Simulation summary

## cadmium sulfide (P63/mmc, No. 194)
PBE+D3(BJ) results
B_0: 76 GPa
lab value: CdS (P63mc): bulk modulus 64.3 GPa

## Te6ICl2 (Cm)
r²SCAN+rVV10 results
calculated smallest direct band-gap energy E_g,dir: 0.80 eV

## Nb5Sb4 (I4/m, No. 87)
PBE results
theoretical density: 8.15 g cm⁻³
decomposition energy (negative if stable): -27 meV atom⁻¹
energy of cohesion: 5.39 eV atom⁻¹
N(E_F): 0.49 per eV per atom
lab value: density 8.17 g/cm³

## KAg2PS4 (I-42m, No. 121)
DD-RSH-CAM with spin-orbit coupling results
calculated difference between the lowest direct and fundamental band gaps (E_dir − E_g) in DD-RSH-CAM: 0.38 eV

## Zr6OsSb2 (P-62m, No. 189)
PBEsol results
E_form: -0.61 eV atom⁻¹

## vacancy-ordered double perovskite cesium titanium bromide, gap: G0W0
the Bethe-Salpeter equation (on r²SCAN's bands) results
BSE binding energy of the lowest singlet exciton: 1.359 eV
offset of the lowest optically bright exciton above S_1: 375 meV
total oscillator strength of the lowest bright exciton: 0.79 per nm³
lowest bright exciton oscillator strength for optimally polarised light: 0.8 per nm³
ΔE_ST: 150.3 meV

## norsethite barium magnesium carbonate (R-3c, No. 167)
r²SCAN results
B_0: 75 GPa
lab value: bulk modulus 66.2 GPa (single crystal, single-crystal X-ray diffraction in a diamond-anvil cell)

## eta2-CuAl (C2/m, No. 12)
r²SCAN results
net spin moment: 0.00 μ_B/atom